{"formula": "Nb4ZnSi", "sg": "P4/mcc, tetragonal", "xc": "DFT (r2SCAN)", "ΔE_hull [meV/atom]": 48, "atomisation energy per atom [eV per atom]": 5.66, "density of states at the Fermi level [per eV per atom]": 0.64, "bare electronic specific heat coefficient γ [mJ/(mol K²)]": 9.12, "mass per unit volume [g cm⁻³]": 7.80}
{"formula": "Mg2Pt3Al5", "sg": "Cmc2_1, orthorhombic", "xc": "DFT (r2SCAN)", "ΔE_hull [meV/atom]": 81, "atomisation energy per atom [eV per atom]": 4.64, "density of states at the Fermi level [per eV per atom]": 0.30, "bare electronic specific heat coefficient γ [mJ/(mol K²)]": 7.2, "mass per unit volume [g cm⁻³]": 7.70, "formation energy per atom including spin-orbit coupling [eV per atom]": -0.794}
{"formula": "YNi4Ag", "sg": "F-43m, cubic", "xc": "DFT (r2SCAN)", "ΔE_hull [meV/atom]": 27, "atomisation energy per atom [eV per atom]": 4.51, "density of states at the Fermi level [per eV per atom]": 0.76, "bare electronic specific heat coefficient γ [mJ/(mol K²)]": 10.74, "mass per unit volume [g cm⁻³]": 8.62}
{"formula": "Ca3AgGa3", "sg": "C2/m, monoclinic", "xc": "DFT (r2SCAN)", "ΔE_hull [meV/atom]": 29, "atomisation energy per atom [eV per atom]": 2.99, "density of states at the Fermi level [per eV per atom]": 0.70, "bare electronic specific heat coefficient γ [mJ/(mol K²)]": 11.55, "mass per unit volume [g cm⁻³]": 4.24}
{"formula": "Cu3NpBr8", "sg": "R-3m, rhombohedral", "xc": "r2SCAN+rVV10", "ΔE_hull [meV/atom]": 52, "atomisation energy per atom [eV per atom]": 3.31, "density of states at the Fermi level [per eV per atom]": 0.66, "bare electronic specific heat coefficient γ [mJ/(mol K²)]": 18.6, "mass per unit volume [g cm⁻³]": 5.63, "formation energy per atom including spin-orbit coupling [eV per atom]": -0.871}
{"formula": "La2Rh2PtSi3", "sg": "Amm2, orthorhombic", "xc": "DFT (r2SCAN)", "ΔE_hull [meV/atom]": 0.0, "atomisation energy per atom [eV per atom]": 5.99, "density of states at the Fermi level [per eV per atom]": 0.42, "bare electronic specific heat coefficient γ [mJ/(mol K²)]": 8.00, "mass per unit volume [g cm⁻³]": 8.30, "formation energy per atom including spin-orbit coupling [eV per atom]": -1.183}
{"formula": "BaAu2Zn6", "sg": "P4/mmm, tetragonal", "xc": "DFT (r2SCAN)", "ΔE_hull [meV/atom]": 103, "atomisation energy per atom [eV per atom]": 2.24, "density of states at the Fermi level [per eV per atom]": 0.32, "bare electronic specific heat coefficient γ [mJ/(mol K²)]": 6.84, "mass per unit volume [g cm⁻³]": 9.02, "formation energy per atom including spin-orbit coupling [eV per atom]": -0.277}
{"formula": "Sr2AlS8O28", "sg": "P21/c", "xc": "DFT (r2SCAN)", "ΔE_hull [meV/atom]": 12, "atomisation energy per atom [eV per atom]": 4.56, "density of states at the Fermi level [per eV per atom]": 0.22, "bare electronic specific heat coefficient γ [mJ/(mol K²)]": 19.9, "mass per unit volume [g cm⁻³]": 2.68}
{"formula": "Y6Ni2Pd", "sg": "Immm, orthorhombic", "xc": "DFT (r2SCAN)", "ΔE_hull [meV/atom]": 24, "atomisation energy per atom [eV per atom]": 4.60, "density of states at the Fermi level [per eV per atom]": 0.83, "bare electronic specific heat coefficient γ [mJ/(mol K²)]": 17.64, "mass per unit volume [g cm⁻³]": 5.77}
{"formula": "CeRhSn2", "sg": "Cmcm, orthorhombic", "xc": "DFT (r2SCAN)", "ΔE_hull [meV/atom]": 0.0, "atomisation energy per atom [eV per atom]": 4.78, "density of states at the Fermi level [per eV per atom]": 0.50, "bare electronic specific heat coefficient γ [mJ/(mol K²)]": 4.72, "mass per unit volume [g cm⁻³]": 8.36, "expt.": "Sommerfeld coefficient = 76.4 mJ/(mol K²) (from the heat capacity, on a single crystal)"}
{"formula": "CeEuF6", "sg": "Amm2", "xc": "DFT (r2SCAN)", "ΔE_hull [meV/atom]": 0.0, "atomisation energy per atom [eV per atom]": 5.67, "density of states at the Fermi level [per eV per atom]": 1.28, "bare electronic specific heat coefficient γ [mJ/(mol K²)]": 24.16, "mass per unit volume [g cm⁻³]": 6.35}
{"formula": "Ca2Ag9In", "sg": "R-3m, rhombohedral", "xc": "DFT (r2SCAN)", "ΔE_hull [meV/atom]": 91, "atomisation energy per atom [eV per atom]": 2.81, "density of states at the Fermi level [per eV per atom]": 0.31, "bare electronic specific heat coefficient γ [mJ/(mol K²)]": 8.8, "mass per unit volume [g cm⁻³]": 7.73}
{"formula": "MoAuAl2", "sg": "P4/mmm, tetragonal", "xc": "DFT (r2SCAN)", "ΔE_hull [meV/atom]": 58, "atomisation energy per atom [eV per atom]": 4.40, "density of states at the Fermi level [per eV per atom]": 0.26, "bare electronic specific heat coefficient γ [mJ/(mol K²)]": 2.40, "mass per unit volume [g cm⁻³]": 9.45, "formation energy per atom including spin-orbit coupling [eV per atom]": -0.355}
{"formula": "BaSrCa2Pt", "sg": "P4/mmm, tetragonal", "xc": "DFT (r2SCAN)", "ΔE_hull [meV/atom]": 67, "atomisation energy per atom [eV per atom]": 3.18, "density of states at the Fermi level [per eV per atom]": 0.63, "bare electronic specific heat coefficient γ [mJ/(mol K²)]": 7.45, "mass per unit volume [g cm⁻³]": 4.01, "formation energy per atom including spin-orbit coupling [eV per atom]": -0.421}
{"formula": "GdSe2S", "sg": "Cmcm, orthorhombic", "xc": "r2SCAN+rVV10", "ΔE_hull [meV/atom]": 0.0, "atomisation energy per atom [eV per atom]": 4.66, "density of states at the Fermi level [per eV per atom]": 0.16, "bare electronic specific heat coefficient γ [mJ/(mol K²)]": 1.52, "mass per unit volume [g cm⁻³]": 6.49}
{"formula": "Sc12C5N", "sg": "C2/m, monoclinic", "xc": "DFT (r2SCAN)", "ΔE_hull [meV/atom]": 14, "atomisation energy per atom [eV per atom]": 5.78, "density of states at the Fermi level [per eV per atom]": 0.41, "bare electronic specific heat coefficient γ [mJ/(mol K²)]": 17.5, "mass per unit volume [g cm⁻³]": 3.23}
{"formula": "V6MoFe", "sg": "Cmmm", "xc": "DFT (r2SCAN)", "ΔE_hull [meV/atom]": 32, "atomisation energy per atom [eV per atom]": 4.84, "density of states at the Fermi level [per eV per atom]": 1.05, "bare electronic specific heat coefficient γ [mJ/(mol K²)]": 19.76, "mass per unit volume [g cm⁻³]": 7.23}
{"formula": "Ag3Cl3F", "sg": "Cmcm", "xc": "r2SCAN+rVV10", "ΔE_hull [meV/atom]": 23, "atomisation energy per atom [eV per atom]": 2.84, "density of states at the Fermi level [per eV per atom]": 0.36, "bare electronic specific heat coefficient γ [mJ/(mol K²)]": 5.88, "mass per unit volume [g cm⁻³]": 5.20}
{"formula": "Y2Ru5InB2", "sg": "P4/mbm, tetragonal", "xc": "DFT (r2SCAN)", "ΔE_hull [meV/atom]": 21, "atomisation energy per atom [eV per atom]": 5.88, "density of states at the Fermi level [per eV per atom]": 0.84, "bare electronic specific heat coefficient γ [mJ/(mol K²)]": 19.9, "mass per unit volume [g cm⁻³]": 9.24}
{"formula": "Sr6Sb2ON", "sg": "Fm-3m, cubic", "xc": "r2SCAN+rVV10", "ΔE_hull [meV/atom]": 35, "atomisation energy per atom [eV per atom]": 3.99, "density of states at the Fermi level [per eV per atom]": 0.22, "bare electronic specific heat coefficient γ [mJ/(mol K²)]": 5.2, "mass per unit volume [g cm⁻³]": 4.96, "formation energy per atom including spin-orbit coupling [eV per atom]": -1.499}
{"formula": "CrMn2GaC", "sg": "P4/mmm, tetragonal", "xc": "DFT (r2SCAN)", "ΔE_hull [meV/atom]": 11, "atomisation energy per atom [eV per atom]": 4.21, "density of states at the Fermi level [per eV per atom]": 0.38, "bare electronic specific heat coefficient γ [mJ/(mol K²)]": 4.45, "mass per unit volume [g cm⁻³]": 6.66}
{"formula": "FeNiAs4", "sg": "P2/m, monoclinic", "xc": "DFT (r2SCAN)", "ΔE_hull [meV/atom]": 0.0, "atomisation energy per atom [eV per atom]": 3.68, "density of states at the Fermi level [per eV per atom]": 0.18, "bare electronic specific heat coefficient γ [mJ/(mol K²)]": 2.52, "mass per unit volume [g cm⁻³]": 7.29, "expt.": "Fe0.5Ni0.5As2 (alloy, loellingite, Pnnm): density = 7.28 g/cm³"}
{"formula": "CrFe7Al4", "sg": "P-3m1, trigonal", "xc": "DFT (r2SCAN)", "ΔE_hull [meV/atom]": 87, "atomisation energy per atom [eV per atom]": 4.34, "density of states at the Fermi level [per eV per atom]": 0.50, "bare electronic specific heat coefficient γ [mJ/(mol K²)]": 14.0, "mass per unit volume [g cm⁻³]": 6.21}
{"formula": "Sc8IrSn2", "sg": "C2/m, monoclinic", "xc": "DFT (r2SCAN)", "ΔE_hull [meV/atom]": 96, "atomisation energy per atom [eV per atom]": 4.70, "density of states at the Fermi level [per eV per atom]": 0.71, "bare electronic specific heat coefficient γ [mJ/(mol K²)]": 18.4, "mass per unit volume [g cm⁻³]": 5.21, "formation energy per atom including spin-orbit coupling [eV per atom]": -0.527}
{"formula": "MgCuAgZn", "sg": "F-43m, cubic", "xc": "DFT (r2SCAN)", "ΔE_hull [meV/atom]": 84, "atomisation energy per atom [eV per atom]": 2.57, "density of states at the Fermi level [per eV per atom]": 0.26, "bare electronic specific heat coefficient γ [mJ/(mol K²)]": 2.44, "mass per unit volume [g cm⁻³]": 7.17}
{"formula": "Ag3ZrTe4", "sg": "P-43m, cubic", "xc": "r2SCAN+rVV10", "ΔE_hull [meV/atom]": 95, "atomisation energy per atom [eV per atom]": 3.54, "density of states at the Fermi level [per eV per atom]": 1.00, "bare electronic specific heat coefficient γ [mJ/(mol K²)]": 18.88, "mass per unit volume [g cm⁻³]": 6.07, "formation energy per atom including spin-orbit coupling [eV per atom]": -0.358}
{"formula": "Tm2Mo2C3", "sg": "C2/m, monoclinic", "xc": "DFT (r2SCAN)", "ΔE_hull [meV/atom]": 38, "density of states at the Fermi level [per eV per atom]": 0.33, "bare electronic specific heat coefficient γ [mJ/(mol K²)]": 5.46, "mass per unit volume [g cm⁻³]": 9.38}
{"formula": "Sr2Bi3", "sg": "Immm, orthorhombic", "xc": "r2SCAN+rVV10", "ΔE_hull [meV/atom]": 9, "atomisation energy per atom [eV per atom]": 3.15, "density of states at the Fermi level [per eV per atom]": 0.47, "bare electronic specific heat coefficient γ [mJ/(mol K²)]": 5.50, "mass per unit volume [g cm⁻³]": 7.60, "formation energy per atom including spin-orbit coupling [eV per atom]": -0.833}
{"formula": "Sc3Rh2Ge4", "sg": "C2/m, monoclinic", "xc": "DFT (r2SCAN)", "ΔE_hull [meV/atom]": 41, "atomisation energy per atom [eV per atom]": 5.14, "density of states at the Fermi level [per eV per atom]": 0.56, "bare electronic specific heat coefficient γ [mJ/(mol K²)]": 11.97, "mass per unit volume [g cm⁻³]": 6.65}
{"formula": "K3Na2ZnF9", "sg": "P-3m1, trigonal", "xc": "DFT (r2SCAN)", "ΔE_hull [meV/atom]": 45, "atomisation energy per atom [eV per atom]": 3.46, "density of states at the Fermi level [per eV per atom]": 0.80, "bare electronic specific heat coefficient γ [mJ/(mol K²)]": 28.5, "mass per unit volume [g cm⁻³]": 3.04}
{"formula": "NiAgIn2", "sg": "Imm2, orthorhombic", "xc": "DFT (r2SCAN)", "ΔE_hull [meV/atom]": 102, "atomisation energy per atom [eV per atom]": 3.14, "density of states at the Fermi level [per eV per atom]": 0.47, "bare electronic specific heat coefficient γ [mJ/(mol K²)]": 4.44, "mass per unit volume [g cm⁻³]": 8.74}
{"formula": "Ba6Pd2S", "sg": "P2_1/c, monoclinic", "xc": "DFT (r2SCAN)", "ΔE_hull [meV/atom]": 98, "atomisation energy per atom [eV per atom]": 3.35, "density of states at the Fermi level [per eV per atom]": 0.71, "bare electronic specific heat coefficient γ [mJ/(mol K²)]": 14.94, "mass per unit volume [g cm⁻³]": 4.52}